| crystal | symmetry | case | functional | remark | result | lab value |
|---|---|---|---|---|---|---|
| W₃Zr₂Si(111) surface | P4₃32 | - | DFT (r2SCAN) | - | surface energy 2.60 J/m2 | - |
| Sc₂Y₂C₃ | C2/m | - | DFT (r2SCAN) | - | energy of formation -0.48 eV/atom | - |
| Sc2Co2Al | Immm | - | DFT (r2SCAN) | - | energy of formation -0.37 eV/atom | - |
| rutile SnO₂ | - | Ga on the Sn site paired with Sb on the Sn site | hybrid DFT (HSE06) | - | binding energy (positive if they attract) (Ga_Sn(+1) + Sb_Sn(+1) → Ga_Sn–Sb_Sn(+2)) -0.19 eV; binding energy (positive if they attract) (Ga_Sn(0) + Sb_Sn(+1) → Ga_Sn–Sb_Sn(+1)) 0.15 eV; binding energy (positive if they attract) (Ga_Sn(-1) + Sb_Sn(+1) → Ga_Sn–Sb_Sn(0)) 0.46 eV | - |
| OsBaRb₂O₄ | I4̄ | - | DFT (r2SCAN) | - | other spins edge below the valence band top 1.29 eV; other spins edge above the conduction band bottom 0.56 eV | - |
| eta-carbide-type Ni₂Ti₄O | - | dilute Cu impurity | DFT (r2SCAN) | it replaces Ni | heat of solution at saturation -0.04 eV; change of volume 1.0 Å³ per solute atom | - |
| AlSr₃ | P4/mmm | - | DFT (r2SCAN) | - | shear modulus 11.7 GPa; Young's modulus 28.9 GPa; Poisson ratio 0.23; density 2.79 g/cm³; hydrostatic bulk modulus 18.0 GPa; universal anisotropy index 0.44 | - |
| Au2CrO2 | P-3m1 | on the lattice of Ag2CrO2 | PBEsol+DMFT | - | largest lasting moment of a d shell in the paramagnet 2.865 μB; largest instantaneous moment of a d shell 3.032 μB | - |
| MgCaF₄ | C2/c | - | DFT (r2SCAN) | - | bulk modulus 85 GPa | - |
| GaZn₂Ir₄Ge | P4/mmm | - | DFT (r2SCAN) | - | quadrupole coupling size (Ge) 1.25 MHz; highest NQR line (Ge) 0.209 MHz | - |
| Sm2AlGe3 | Pnma | - | DFT (r2SCAN) | - | nearest neighbours (Ge–Ge) 2.54 Å; nearest neighbours (Al–Ge) 2.56 Å; nearest neighbours (Sm–Ge) 3.02 Å | - |
| zinc-blende GaP | F4̄3m | temperature: 300, grain: 20 | DFT (r2SCAN) | - | lattice thermal conductivity along c at 300 K by the Boltzmann equation in r2SCAN 102.25 W/(m K) | thermal conductivity = 100 W/(m K) (300 K) |